Calculated properties

compound, symmetry, system, expt., method, result
NaS4I, "I4_1/amd, No. 141", -, -, PBEsol, volume 27.6 Å³ per atom
ThGeSb, "P4/nmm, No. 129", -, -, r2SCAN, calculated band gap 0.00 eV
FeCu3, "P4/mmm, No. 123", -, -, r2SCAN, root-mean-square Fermi velocity 3.51 10⁵ m/s; excess of the majority spin's squared plasma frequency over the minority's 0.0 eV²
NaPd3H2, Cmmm, -, -, r2SCAN+rVV10, density 8.48 g/cm³; cohesive energy 3.38 eV/atom; states at Fermi level 0.24 per eV per atom
P5S, "Imm2, No. 44", -, -, r2SCAN, net moment 0.00 μB per atom
PbCN2, "R-3m, No. 166", -, -, PBEsol, lowest optical phonon at the zone centre (negative if imaginary) 88.27 cm⁻¹
SbOSeCl7, P1, -, -, r2SCAN+D4, net moment 0.00 μB per atom
LaAl2Ge2, "P-3m1, No. 164", -1% uniaxial strain parallel to [0001], -, PBEsol, resistivity at 300 K 21.5 μΩ cm
CsGa7, "R-3m, No. 166", -, -, "r2SCAN+rVV10, from the Fermi surface", mean plasma frequency 2.52 eV
CaGaSiH, "P3m1, No. 156", -, -, HSE06, calculated least direct gap 1.82 eV
β-cristobalite SiO2, I-42d, -, "SiO2 (P42/mnm): optical gap 8.75 eV (single crystal, 290 K, optical absorption threshold)", GW (G0W0 from LDA), calculated smallest direct gap 9.168 eV
K2LiNbO4, Amm2, -, -, r2SCAN, energy of formation -2.33 eV per atom